Simulation summary

Formula  Symmetry  Theory  Result  experiment
PdCoLiO4  Imma  r2SCAN+U  gap slope with pressure 3.4 meV/GPa; computed gap slope with log volume -0.49 eV; computed least direct gap slope with log volume -0.49 eV; hydrostatic bulk modulus 146 GPa  -
Ta7Li3O19  P63/m  r²SCAN  gap slope with pressure 17.0 meV/GPa; computed gap slope with log volume -3.40 eV; computed least direct gap slope with log volume -4.72 eV; hydrostatic bulk modulus 201 GPa  -
lithium niobate-type magnesium titanium trioxide  -  r²SCAN  gap slope with pressure 5.5 meV/GPa; computed gap slope with log volume -0.95 eV; computed least direct gap slope with log volume -0.96 eV; hydrostatic bulk modulus 175 GPa  MgTiO3 (R-3): bulk modulus = 161 GPa (single crystal, high-pressure single-crystal X-ray diffraction)
HfS2  R-3m  r2SCAN+rVV10  gap slope with pressure -187 meV/GPa; computed gap slope with log volume 5.26 eV; hydrostatic bulk modulus 28.0 GPa  HfS2 (P-3m1): bulk modulus = 31.9 GPa
Ba2LaInSe5  Cmc21  r2SCAN+rVV10  gap slope with pressure -15.1 meV/GPa; computed gap slope with log volume 0.56 eV; computed least direct gap slope with log volume 0.56 eV; hydrostatic bulk modulus 37.0 GPa  -
C24H42As2Cl2Pt  P-1  r2SCAN+rVV10  gap slope with pressure 59.0 meV/GPa; computed gap slope with log volume -0.65 eV; computed least direct gap slope with log volume -0.81 eV; hydrostatic bulk modulus 11.1 GPa  -
C9H14Cl3HgN  Ama2  r2SCAN+rVV10  gap slope with pressure -108 meV/GPa; computed gap slope with log volume 1.34 eV; computed least direct gap slope with log volume 1.26 eV; hydrostatic bulk modulus 12.3 GPa  -
MgMn2S4  P2/m  r²SCAN  gap slope with pressure -25.2 meV/GPa; computed gap slope with log volume 1.00 eV; computed least direct gap slope with log volume 0.78 eV; log moment slope with log volume 0.24; hydrostatic bulk modulus 39.5 GPa  -
Ag3Fe(CN)6  P-31m  r²SCAN  gap slope with pressure -85.3 meV/GPa; computed gap slope with log volume 0.71 eV; computed least direct gap slope with log volume 1.49 eV; log moment slope with log volume -0.01; hydrostatic bulk modulus 8.3 GPa  -
Ag3As11  Cm  r2SCAN+rVV10  gap slope with pressure 2.8 meV/GPa; computed gap slope with log volume -0.13 eV; computed least direct gap slope with log volume -0.76 eV; hydrostatic bulk modulus 45.0 GPa  -
Ni4Mo4O19  P1  r2SCAN+U  gap slope with pressure -25.4 meV/GPa; computed gap slope with log volume 1.23 eV; computed least direct gap slope with log volume 1.22 eV; log moment slope with log volume 0.04; hydrostatic bulk modulus 48.6 GPa  -
NaC3H2O3N3·H2O  P-1  r2SCAN+rVV10  gap slope with pressure -43.6 meV/GPa; computed gap slope with log volume 1.01 eV; computed least direct gap slope with log volume 0.62 eV; hydrostatic bulk modulus 23.2 GPa  -
MnSr3O5  I4/mcm  r2SCAN+U  gap slope with pressure -3.0 meV/GPa; computed gap slope with log volume 0.26 eV; computed least direct gap slope with log volume 0.33 eV; log moment slope with log volume 0.17; hydrostatic bulk modulus 89.0 GPa  -
CdLaB5O10  P21/c  r²SCAN  gap slope with pressure 56.1 meV/GPa; computed gap slope with log volume -8.16 eV; computed least direct gap slope with log volume -7.63 eV; hydrostatic bulk modulus 145 GPa  -
CsSbSe2  P21/c  r2SCAN+rVV10  gap slope with pressure 19.6 meV/GPa; computed gap slope with log volume -0.35 eV; computed least direct gap slope with log volume -1.68 eV; hydrostatic bulk modulus 17.7 GPa  -
InNa2K3O4  P21/c  r²SCAN  gap slope with pressure 67.7 meV/GPa; computed gap slope with log volume -3.01 eV; computed least direct gap slope with log volume -3.08 eV; hydrostatic bulk modulus 44.4 GPa  -